{"formula": "TaPd₂Pt₅", "sg": "I4/mmm", "xc": "r2SCAN", "modulus of the palladium nuclear quadrupole coupling e²Qq/h [MHz]": 23.8, "highest Pd NQR frequency [MHz]": 7.13}
{"formula": "amorphous hafnium silicon aluminum oxynitride (Si/(Hf+Si+Al) = 0.35, Al/(Hf+Si+Al) = 0.1, N/(N+O) = 0.38)", "xc": "r²SCAN+rVV10", "remark": "a learned potential made the glass", "mass per unit volume [g cm⁻³]": 6.938, "modulus of elasticity [GPa]": 144.530, "average cation coordination number": 5.109, "average nearest-neighbor bond length [Å]": 1.981, "formation energy per atom (E_form) [eV/atom]": -2.590}
{"formula": "Ba₂SrWN₄", "sg": "Pmn2₁", "xc": "r2SCAN", "W–N nearest-neighbor distance [Å]": 1.86, "Sr–N nearest-neighbor distance [Å]": 2.41, "Ba–N nearest-neighbor distance [Å]": 2.52}
{"formula": "CuRe2(NH3)4O8", "sg": "P-1", "xc": "r²SCAN+U+rVV10", "ΘCW [K]": -2.3}
{"formula": "V₃Au₂", "sg": "I4/mmm", "xc": "r2SCAN", "normalized volume derivative of the magnetic moment, (V/M)(dM/dV)": 3.48, "B [GPa]": 146}
{"formula": "TlAg5Te4", "sg": "Immm", "xc": "HSE06", "calculated bandgap energy [eV]": 0.0}
{"formula": "Ruddlesden–Popper Li₂SrNb₂O₇", "sg": "Cmcm", "xc": "r2SCAN", "valence-band separation Ev1 − Ev2 [eV]": 0.00}
{"formula": "LiNbO3-type ZnSnO₃", "xc": "r2SCAN", "shear elastic modulus [GPa]": 84.2, "modulus of elasticity [GPa]": 221, "transverse contraction ratio": 0.31, "crystal density [g cm⁻³]": 6.86, "B [GPa]": 193, "elastic anisotropy (universal index)": 0.06}
{"formula": "NaAg₂MnBr₆", "sg": "R3", "xc": "r²SCAN+U+rVV10", "unscreened plasma frequency [eV]": 1.63, "Fermi-surface rms average of vF [×10⁵ m/s]": 2.23, "ρ0λ product [×10⁻¹⁶ Ω m²]": 43.2, "minimum plasma frequency [eV]": 1.52, "plasma frequency along the direction where it is highest [eV]": 1.82, "product of bulk resistivity and mean free path (ρ0λ) along the optimal axis [×10⁻¹⁶ Ω m²]": 37.6}
{"formula": "Sr₂Cu₂MgO₂Se₂", "sg": "I4/mmm", "xc": "PBEsol", "remark": "without LO-TO splitting", "highest-frequency Γ mode without LO–TO splitting [1/cm]": 561}
{"formula": "NbMoRuCo", "sg": "F4̄3m", "case": "-1.2% uniaxial strain along [111]", "xc": "r2SCAN", "remark": "doubtful", "total energy per atom referenced to zero strain [meV atom⁻¹]": 2.004, "axial stress under uniaxial loading (tensile positive) [GPa]": -3.624}
{"formula": "inverse Heusler Mn₂CoAl", "xc": "PBEsol", "remark": "doubtful", "magnetization M [μ_B/atom]": 0.5, "experimental value": "saturation moment per atom 0.4825 μB (polycrystal, spontaneous magnetisation from isotherms at 2 K up to 10 T)"}
{"formula": "zinc blende ZnSe", "case": "interstitial N diffusion, charge state +1, unpaired electrons: 2", "xc": "CCSD(T) embedded in RPA+", "remark": "If the spin changes on the way, to 0 unpaired electrons, the barrier in r2SCAN could be as low as 0.99 eV; If the spin changes on the way, to 0 unpaired electrons, the barrier in HSE06 could be as low as 1.06 eV; In r2SCAN, in the smaller cell, this record's own spin lies at only 0.99 eV at the highest saddle of the path with 0 unpaired electrons; this method missed its lab check", "migration barrier in all three dimensions [eV]": 1.43}
{"formula": "LaPt₂Al₂B", "sg": "P4/mmm", "xc": "MACE-MPA-0 (machine-learned potential)", "incompressibility [GPa]": 118}
{"formula": "ordered AgGaTe₀.₅Se₁.₅", "sg": "C2", "case": "F-on-Se substitution (FSe), site 4c at 0.25 0.23 0.29", "xc": "r²SCAN+rVV10 with HSE06 band edges", "(+1/−1) thermodynamic transition level above the valence band edge [eV]": 0.89, "(+1/−1) thermodynamic transition level below the conduction band edge [eV]": 0.48}
{"formula": "Ga5P2As3", "sg": "R3m", "case": "on the lattice of In5P2As3", "xc": "r2SCAN", "avg. NN distance rNN [Å]": 2.581, "mean distance between the gallium site and the 4 closest atoms [Å]": 2.610}
{"formula": "Cd(NH₂)I", "sg": "Pmma", "xc": "r²SCAN+rVV10", "modulus of the iodine nuclear quadrupole coupling e²Qq/h [MHz]": 89.0, "highest I NQR frequency [MHz]": 23.9}
{"formula": "Zr₆Rh₅Cu", "sg": "Immm", "xc": "r2SCAN", "ρλ product along the least favorable axis [×10⁻¹⁶ Ω m²]": 11.4}
{"formula": "Nb₄Co₄Si₇", "sg": "I4/mmm", "xc": "r2SCAN", "Eliashberg coupling constant λ": 0.35, "percentage of the electron-phonon coupling constant λ from the three lowest branches [%]": 4, "superconducting transition temperature [K]": 0.15, "superconducting critical temperature Tc (anisotropic calculation) [K]": 0.22, "critical temperature Tc estimated with McMillan's equation [K]": 0.17, "Allen–Dynes Tc [K]": 0.17}
{"formula": "amorphous In₀.₅₆Zn₀.₂Mg₀.₁₉Ga₀.₀₅O₁.₃₁", "xc": "r²SCAN+rVV10", "remark": "a learned potential made the glass", "Born effective charge averaged over Ga atoms [e]": 2.82, "Born effective charge averaged over In atoms [e]": 3.18, "Born effective charge averaged over Mg atoms [e]": 2.05, "Born effective charge averaged over O atoms [e]": -2.10, "Born effective charge averaged over Zn atoms [e]": 2.08}
{"formula": "monoclinic Cd(OH)₂", "xc": "r2SCAN", "E_f [eV/atom]": -1.2, "experimental value": "Cd(OH)2 (hexagonal, P-3m1): formation enthalpy -561 kJ/mol (298 K)"}
{"formula": "TaSeS", "sg": "R3m", "xc": "r²SCAN+rVV10", "interband contribution to ε2 at 3 eV": 6.2, "interband contribution to ε2 at 5 eV": 9.6}
{"formula": "Li₃LuSb₂", "sg": "P3̄m1", "xc": "r2SCAN", "centroid of the occupied Sb 5p PDOS (E_VBM = 0) [eV]": -2.84}
{"formula": "AuTaS₃", "sg": "Cmcm", "case": "at 8 GPa", "xc": "r2SCAN", "longest S bond length in the first coordination shell [Å]": 2.705, "relative volume change [%]": -6.707}